With r²SCAN, we obtain for orthorhombic Sr3Cu3Zn in Cmcm, orthorhombic (remark: metallic, and in good metals electrons carry most of the heat) a Pugh's ductility index (B/G) of 2.03, a P-wave velocity V_P of 3.55 km s⁻¹, a transverse sound velocity of 1.94 km s⁻¹, a mean sound velocity v_m of 2.16 km s⁻¹, a Debye temperature of 220 K and a glass limit of κ_lat of 0.48 W/mK.
With r²SCAN, we obtain for rhombohedral IrPt4 in R-3m, rhombohedral (remark: metallic, and in good metals electrons carry most of the heat) a Pugh's ductility index (B/G) of 3.64, a P-wave velocity V_P of 4.30 km s⁻¹, a transverse sound velocity of 1.93 km s⁻¹, a mean sound velocity v_m of 2.18 km s⁻¹, a Debye temperature of 262 K and a glass limit of κ_lat of 0.74 W/mK.
Calculations on orthorhombic CsHTe in Amm2, orthorhombic with r²SCAN+rVV10 yield a Pugh's ductility index (B/G) of 2.15, a P-wave velocity V_P of 2.28 km s⁻¹, a transverse sound velocity of 1.22 km s⁻¹, a mean sound velocity v_m of 1.36 km s⁻¹, a Debye temperature of 124 K and a glass limit of κ_lat of 0.25 W/mK.
Calculations on Ni8IrS8 in Fm-3m with r²SCAN (remark: metallic, and in good metals electrons carry most of the heat) yield a Pugh's ductility index (B/G) of 2.29, a P-wave velocity V_P of 5.95 km s⁻¹, a transverse sound velocity of 3.13 km s⁻¹, a mean sound velocity v_m of 3.50 km s⁻¹, a Debye temperature of 426 K and a glass limit of κ_lat of 1.1 W/mK.
With r²SCAN, we obtain for tetragonal BaSr2Ga in I4/mmm, tetragonal (remark: metallic, and in good metals electrons carry most of the heat) a Pugh's ductility index (B/G) of 1.51, a P-wave velocity V_P of 2.95 km s⁻¹, a transverse sound velocity of 1.75 km s⁻¹, a mean sound velocity v_m of 1.94 km s⁻¹, a Debye temperature of 163 K and a glass limit of κ_lat of 0.29 W/mK.
With r²SCAN, we obtain for tetragonal Y2RhAu3Al4 in P-4m2, tetragonal (remark: metallic, and in good metals electrons carry most of the heat) a Pugh's ductility index (B/G) of 3.01, a P-wave velocity V_P of 4.39 km s⁻¹, a transverse sound velocity of 2.11 km s⁻¹, a mean sound velocity v_m of 2.37 km s⁻¹, a Debye temperature of 265 K and a glass limit of κ_lat of 0.67 W/mK.
With r²SCAN, we obtain for SiO2 in C2/m a Pugh's ductility index (B/G) of 1.99, a P-wave velocity V_P of 6.17 km s⁻¹, a transverse sound velocity of 3.38 km s⁻¹, a mean sound velocity v_m of 3.77 km s⁻¹, a Debye temperature of 415 K and a glass limit of κ_lat of 0.98 W/mK. In the lab, SiO2 (C2/c) shows a mean speed of sound of 5.042 km/s (measured elastic constants). In the lab, SiO2 (amorphous) shows a transverse speed of sound of 3.76 km/s and a Debye temperature of 495 K (from elastic constants, from low-temperature elastic constants). In the lab, SiO2 (quartz, P3121) shows a longitudinal speed of sound of 5900 m/s, or 5.9 km/s.
Calculations on RuRh2Ga4 in I4/mmm with r²SCAN (remark: metallic, and in good metals electrons carry most of the heat) yield a Pugh's ductility index (B/G) of 2.36, a P-wave velocity V_P of 5.50 km s⁻¹, a transverse sound velocity of 2.86 km s⁻¹, a mean sound velocity v_m of 3.20 km s⁻¹, a Debye temperature of 387 K and a glass limit of κ_lat of 1.0 W/mK.
With r²SCAN, we obtain for cubic BiRhTe in P2_13, cubic a Pugh's ductility index (B/G) of 1.73, a P-wave velocity V_P of 4.21 km s⁻¹, a transverse sound velocity of 2.40 km s⁻¹, a mean sound velocity v_m of 2.67 km s⁻¹, a Debye temperature of 277 K and a glass limit of κ_lat of 0.61 W/mK.
Calculations on rhombohedral La2MgZn16 in R3m, rhombohedral with r²SCAN (remark: metallic, and in good metals electrons carry most of the heat) yield a Pugh's ductility index (B/G) of 1.47, a P-wave velocity V_P of 4.74 km s⁻¹, a transverse sound velocity of 2.83 km s⁻¹, a mean sound velocity v_m of 3.13 km s⁻¹, a Debye temperature of 366 K and a glass limit of κ_lat of 0.89 W/mK.
With r²SCAN, we obtain for hexagonal CaIr2 in P6_3/mmc, hexagonal (remark: metallic, and in good metals electrons carry most of the heat) a Pugh's ductility index (B/G) of 2.33, a P-wave velocity V_P of 4.67 km s⁻¹, a transverse sound velocity of 2.44 km s⁻¹, a mean sound velocity v_m of 2.73 km s⁻¹, a Debye temperature of 312 K and a glass limit of κ_lat of 0.78 W/mK.
With r²SCAN, we obtain for tetragonal CaCoRhB2 in I-4m2, tetragonal (remark: metallic, and in good metals electrons carry most of the heat) a Pugh's ductility index (B/G) of 1.36, a P-wave velocity V_P of 6.03 km s⁻¹, a transverse sound velocity of 3.67 km s⁻¹, a mean sound velocity v_m of 4.06 km s⁻¹, a Debye temperature of 507 K and a glass limit of κ_lat of 1.3 W/mK.
Calculations on tetragonal AgHg2GaS4 in I-42m, tetragonal with r²SCAN yield a Pugh's ductility index (B/G) of 3.72, a P-wave velocity V_P of 3.71 km s⁻¹, a transverse sound velocity of 1.65 km s⁻¹, a mean sound velocity v_m of 1.86 km s⁻¹, a Debye temperature of 193 K and a glass limit of κ_lat of 0.47 W/mK.
Calculations on tetragonal Pt3CuAl2 in P4/mmm, tetragonal with r²SCAN (remark: metallic, and in good metals electrons carry most of the heat) yield a Pugh's ductility index (B/G) of 2.87, a P-wave velocity V_P of 4.65 km s⁻¹, a transverse sound velocity of 2.27 km s⁻¹, a mean sound velocity v_m of 2.55 km s⁻¹, a Debye temperature of 315 K and a glass limit of κ_lat of 0.88 W/mK.
With r²SCAN, we obtain for cubic TiCoIrGa in F-43m, cubic (remark: metallic, and in good metals electrons carry most of the heat) a Pugh's ductility index (B/G) of 2.39, a P-wave velocity V_P of 5.39 km s⁻¹, a transverse sound velocity of 2.80 km s⁻¹, a mean sound velocity v_m of 3.13 km s⁻¹, a Debye temperature of 391 K and a glass limit of κ_lat of 1.1 W/mK.
With r²SCAN, we obtain for monoclinic Sc2PdZn6 in C2/m, monoclinic (remark: metallic, and in good metals electrons carry most of the heat) a Pugh's ductility index (B/G) of 3.80, a P-wave velocity V_P of 4.47 km s⁻¹, a transverse sound velocity of 1.97 km s⁻¹, a mean sound velocity v_m of 2.23 km s⁻¹, a Debye temperature of 262 K and a glass limit of κ_lat of 0.73 W/mK.